DFT results

| crystal | symmetry | system | theory | remark | result | measured |
|---|---|---|---|---|---|---|
| CdBeO₂ | Pna2₁ | - | DFT-r2SCAN | - | refractive indices for light polarised (along a) 2.000; refractive indices for light polarised (along b) 2.053; refractive indices for light polarised (along c) 2.058 | - |
| GeSn₂S₆ | R3̄ | - | r²SCAN+D3(BJ) | - | lowest optical phonon at the zone centre (negative if imaginary) 73.86 cm⁻¹ | - |
| V3B2 | P4/mbm | - | DFT-r2SCAN | - | compliances at 0 K (S11 + S12) 1.68 1/TPa; compliances at 0 K (S13) -0.48 1/TPa; compliances at 0 K (S33) 2.37 1/TPa | - |
| BaVN2 | Cmce | - | r²SCAN+SOC | The undoped crystal's own electrons and holes change the coefficient by 10 μV/K or more up to 10¹⁸ per cm³ at 300 K, up to 10²⁰ at 600 K and up to 10²¹ at 900 K, and the second set's often at heavier doping and lower temperature too. Those values, of which some even have their sign reversed, hang on the gap, and on giving electrons and holes the same relaxation time. r2SCAN usually makes a gap too narrow | undoped conductivity over relaxation time (c, 300 K) 0.0057 ×10¹⁸ per Ω m s; undoped conductivity over relaxation time (c, 600 K) 0.29 ×10¹⁸ per Ω m s; undoped conductivity over relaxation time (c, 900 K) 1.2 ×10¹⁸ per Ω m s | - |
| Ag₂AlGaSe₄ | I4̄ | -1.6% (001) biaxial strain | DFT-PBEsol | - | electron effective mass 0.08 electron masses | - |
| Ba₂B₂O₅ | P2₁/c | (100) surface, top layer O, then Ba and O | DFT-r2SCAN | - | outer atoms move out from slab middle (O) -0.36 Å | - |
| BiSe₂ | C2/m | isolated sheet, 2 monolayers | rVV10 | - | cleavage energy 0.6 J/m² | - |
| NbPd₅ | C2/m | substitutional Pt impurity at the Pd site (PtPd) (site 2 of 3), x_Pt = 20% | DFT-HSE06 | - | density of states within about 0.4 eV of the Fermi level 0.563 states/eV per atom | - |
| hexagonal Mn5Si3 | P63/mcm | - | DFT-r2SCAN | - | volume 13 Å³ per atom | volume 12.38 Å³/atom (diffraction) |
| InAlO3 | Pna21 | - | DFT-r2SCAN | - | lattice thermal conductivity along a at 300 K by the Boltzmann equation in r2SCAN 3.48 W/(m K); lattice thermal conductivity along b at 300 K by the Boltzmann equation in r2SCAN 2.50 W/(m K); lattice thermal conductivity along c at 300 K by the Boltzmann equation in r2SCAN 2.68 W/(m K); free path beyond which half of the heat is carried at 300 K by the Boltzmann equation in r2SCAN 27.1 nm; mean lattice thermal conductivity with one isotope of each element at 300 K by the Boltzmann equation in r2SCAN 2.90 W/(m K); share of the heat-carrying phonons' scattering that is by four-phonon collisions at 300 K by the Boltzmann equation in r2SCAN 9.9 % | - |
| La₂Pd₆Sb₃ | P6̄2m | - | DFT-r2SCAN | - | reflectance (450 nm) 46 %; reflectance (550 nm) 54 %; reflectance (633 nm) 55 %; reflectance (650 nm) 54 % | - |
| CrMoS₄ | P6̄m2 | - | r²SCAN+rVV10 | - | shear modulus 29.4 GPa; Young's modulus 73.3 GPa; Poisson ratio 0.25; density 4.33 g/cm³; hydrostatic bulk modulus 33.5 GPa; universal anisotropy index 8.2 | - |
| ReNiB₂ | Amm2 | - | DFT-HSE06 | - | formation energy -0.2 eV per atom | - |
| ZnSe₂O₅ | Pbcn | missing O atom (VO), 8d: 0.2, 0.21, 0.16 | r²SCAN with HSE06 band edges | further charges may be stable | transition level above valence band (+2/+1) 1.43 eV; transition level below conduction band (+2/+1) 2.97 eV; transition level above valence band (+1/0) 1.73 eV; transition level below conduction band (+1/0) 2.67 eV | - |
| ScSb₃Se₄Te₂ | - | isolated sheet, in-plane uniaxial ε = +2%, ⊥ shortest lattice translation | DFT-PBEsol | - | hole mass (harmonic mean over directions) 0.505 m_e; energy relative to the unstrained cell 2.076 meV/atom; uniaxial stress, positive in tension 1.197 N/m | - |
| Ru₂GaAl | Fm3̄m | - | DFT-r2SCAN | - | shear modulus 112 GPa; Young's modulus 288 GPa; Poisson ratio 0.29; density 9.28 g/cm³; hydrostatic bulk modulus 226 GPa; universal anisotropy index 0.25 | - |
| Sc₂O | I4₁/amd | (101) surface, thickness t = 11.9 Å | DFT-r2SCAN | - | calculated band gap 0.0 eV | - |
| stannite-type Cu₂HgSnTe₄ | - | - | HSE06 with spin-orbit coupling | - | separation of the Weyl points nearest the Fermi level by HSE06 0.00 Å⁻¹; log10 of the conduction electrons per cm³ at 300 K by HSE06 17.4 | - |
| CsPuSiS₄ | P1̄ | - | r²SCAN+rVV10 | - | electron density of states mass 9.0 m_e; effective density of conduction states at 300 K 6.8e+20 per cm³; distance to the next conduction band of its spin 0.02 eV; distance to the conduction bottom of the other spin 1.60 eV; hole mass 31 m_e; hole density of states mass 13 m_e | - |
| ScHf3N4 | Pm-3m | compare: mixture | RPBE against the same mixture relaxed again | - | energy in RPBE above the mixture of its competing phases 1 meV per atom | - |
| Sc2WN4 | Pnma | - | DFT-r2SCAN | - | density 5.99 g/cm³; cohesive energy 6.48 eV/atom | - |
| Sn₃O₄ | P4₂/mbc | - | DFT-r2SCAN | - | electrons per atom (filled shells, Sn 5s) 1.3; band centre from the valence band top (filled shells, Sn 5s) -5.05 eV; electrons per atom (filled shells, Sn 5p) 1.1; band centre from the valence band top (filled shells, Sn 5p) -3.98 eV; electrons per atom (filled shells, O 2p) 5.0; band centre from the valence band top (filled shells, O 2p) -4.11 eV | - |
| Ho(OH)₃ | P6₃/m | - | DFT-r2SCAN | - | electron Frohlich coupling 2.88; electron polaron binding 185 meV; electron polaron mass 1.0 m_e; hole Frohlich coupling 4.25; hole polaron binding 275 meV; mean longitudinal polar phonon 62 meV | - |
| Li₄Ba | P6₃/mmc | - | DFT-r2SCAN | - | width of hyperbolic range 0.00 eV; mean interband ε2 from 800 to 2500 nm 29 | - |